Computed values

When AuP2O6 (space group C2/c, monoclinic) is calculated with DFT (r2SCAN), the mean atomic volume is 14 Å^3/atom.

When Y2InN (space group C2/m, monoclinic) is calculated with DFT (r2SCAN), the mean atomic volume is 21 Å^3/atom.

When Ba9In3N2 (space group P6_3/mmc, hexagonal) is calculated with DFT (r2SCAN), the mean atomic volume is 39 Å^3/atom.

When neodymium scandate (space group Pnma, orthorhombic) is calculated with BEEF-vdW, the mean atomic volume is 13 Å^3/atom. When NdScO3 (Pnma) is measured, the volume is 12.91 Å³/atom (diffraction).

When Mn2N (space group C2/m) is calculated with DFT (r2SCAN), the mean atomic volume is 11 Å^3/atom.

We ran DFT (r2SCAN) on AgCuIn2Te4 (space group I-42m, tetragonal) ((001) plane strained biaxially by -1%) and found that its mean atomic volume is 32 Å^3/atom.

We ran DFT-PBEsol on Zn4S2SeTe (space group P-4m2) and found that its mean atomic volume is 22 Å^3/atom.

When C8H7IO2Ru (space group P-1) is calculated with r2SCAN+rVV10, the mean atomic volume is 12 Å^3/atom. Experimentally, it has a volume of 13.41 Å³/atom (298 K, diffraction).

When MoTi3N4 (space group Pmmm) is calculated with MACE-MPA-0 (machine-learned potential), the mean atomic volume is 10 Å^3/atom.

When Sr3GeO5 (space group I4cm, tetragonal) is calculated with hybrid DFT (HSE06), the mean atomic volume is 15 Å^3/atom.

We ran DFT (r2SCAN) on iridium monoboride (space group P-6m2, hexagonal) and found that its mean atomic volume is 11 Å^3/atom.

When HgGeBiSb (space group P-4, tetragonal) (2/2 superlattice) is calculated with DFT (r2SCAN), the mean atomic volume is 33 Å^3/atom.